DFT results

GW (G₀W₀@r2SCAN) gives Ag2SiS3 (P21/c) a computed energy gap of 2.6 eV.
r2SCAN+D3(BJ) predicts that HfVSnS6 (R3, No. 146) has a lowest optical phonon frequency at Γ (imaginary shown as negative) of 59.05 cm^-1.
r2SCAN gives α-PbO2-type GeO2 (Pbcn) a static relative permittivity of 13. When GeO2 (P42/mnm) is measured, the static permittivity is 14.5 (single crystal, in the basal plane, infrared reflectance).
r2SCAN gives LaBiO3 (P21/m, No. 11) an enthalpy of formation of -2.5 eV/atom.
r2SCAN gives CsAuS (Cmcm, No. 63) a static relative permittivity of 8.
r2SCAN+rVV10 gives C32H30N4O10 (P-1) a computed minimum direct energy gap of 3.11 eV.
PBEsol+DMFT predicts that VCu2 (Cmcm, No. 63) has a largest lasting magnetic moment of any d shell in the paramagnetic regime of 1.386 μB, a maximum equal-time d-shell moment of 2.347 μB and an effective mass enhancement of 2.501.
r2SCAN gives Sr2Rh4AuSb3 (P-4m2, No. 115) a modulus of hydrostatic compression of 100 GPa.
r2SCAN gives Fe2Co3Si (P-3m1) a crystal density of 7.85 g cm⁻³, a decomposition energy ΔEd (compound minus competing phases) of 15 meV per atom, an atomisation energy per atom of 5.03 eV/atom and an electronic DOS g(EF) of 0.22 per eV per atom.
r2SCAN+rVV10 predicts that Ag3SbCl8 (C222, No. 21) has an antimony electric field gradient (Vzz) of -5.66 ×10²¹ V/m², an antimony electric field gradient (EFG) asymmetry parameter of 0.05, a Sb NQCC (absolute value) of 74.3 MHz and a highest ν_NQR(Sb) of 22.3 MHz.
r2SCAN shifted to the HSE06 gap gives scheelite-type lithium ytterbium tetrafluoride an optical absorption edge at 1 μm⁻¹ (direct transitions only) of 6.73 eV, a computed offset of the absorption onset above the band gap of 0.03 eV, an optical absorption edge at 10 μm⁻¹ (direct transitions only) of 8.52 eV, a direct optical absorption coefficient α at λ = 589 nm of 0.00 per μm and a limiting efficiency of a 0.5-micrometre-thick solar cell based on the direct absorption spectrum of 0.0 %.
r2SCAN predicts that ordered Cu2Cd0.5Zn0.5SnS4 (P-42m, No. 111) has a maximum phonon frequency of 356 cm^-1, an average phonon frequency of 191 cm^-1, a Debye characteristic temperature from the first moment of the phonon spectrum of 367 K, a widest phononic band gap of 69 cm^-1, a zero-point energy correction of 35.6 meV per atom and a constant-volume specific heat (Cv, 298 K) of 0.395 J/(g K).
r2SCAN gives Al5P3Se3 (Pmm2, No. 25) (at a temperature of 300 K) a cubic-to-harmonic force ratio in percent at classical thermal displacements of 16, a percent of heat-carrying phonon scattering due to four-phonon processes of 11 and a 100 × κC/(κP + κC) of 1.
PBEsol gives ordered Sb3Te0.5Se1.5 (Pm, No. 6) (biaxially strained by +2.4% in the (100) plane) a mean atomic volume of 29 Å3/atom.
r2SCAN+rVV10 shifted to the HSE06 gap predicts that KTl2PrI6 (R3, No. 146) has a real part of the refractive index at 589 nm with the electric field perpendicular to c of 2.16 and an index of refraction along c at a wavelength of 589 nm of 2.11.
r2SCAN, against HSE06's band edges gives the Au_i defect in hafnium germanate (I41/a, No. 88) a donor level below the CBM of 2.30 eV, an acceptor ionization energy ΔEA from the valence band edge of 4.17 eV and a deepest defect energy level (above the VBM or below the CBM, whichever is closer) of 2.30 eV.
HSE06 gives Sn5Te7 (P-3m1, No. 164) a computed energy gap of 0.0 eV.
linear response in PBEsol gives Ti3NbN4 (P63/mmc, No. 194) an electron-phonon coupling constant λ of 0.75.
derived from HSE06, and from the study of self-trapping (r2SCAN+rVV10, with the carrier's self-interaction removed), with any spin-orbit correction gives In2TeS4 (I4/m, No. 87) a computed separation of the self-trapped hole level from the CBM (any SOC correction included in the gap) of 1.64 eV.
r2SCAN gives FePdSb4 (P2/m, No. 10) an enthalpy of formation of -0.1 eV/atom.
r2SCAN with HSE06 band edges gives the Co_Zn defect in zinc gallium sulfide (P-42m, No. 111) (remark: further charges may be stable) a (+/0) charge transition level above the VBM of 0.60 eV, a (+/0) charge transition level below the CBM of 2.57 eV, a (0/−) charge transition level above the VBM of 2.63 eV and a (0/−) charge transition level below the CBM of 0.55 eV.
r2SCAN gives Ca4Pd2Ag5 (P2/m) a 3d-projected local density of states at the Fermi level per eV per calcium atom of 0.30, a 4d-projected local density of states at the Fermi level per eV per palladium atom of 0.12 and a 4d-projected local density of states at the Fermi level per eV per silver atom of 0.028.
r2SCAN predicts that Ag3Au12Zn (P4/mmm, No. 123) has a mean Bader charge on silver atoms of 0.29 e, a mean Bader charge on gold atoms of -0.13 e and a mean Bader charge on zinc atoms of 0.72 e.
r2SCAN gives RhAs4 (P21/c, No. 14) an optical reflectivity R at 450 nm of 47 %, an optical reflectivity R at 550 nm of 44 %, an optical reflectivity R at 633 nm of 42 % and an optical reflectivity R at 650 nm of 42 %.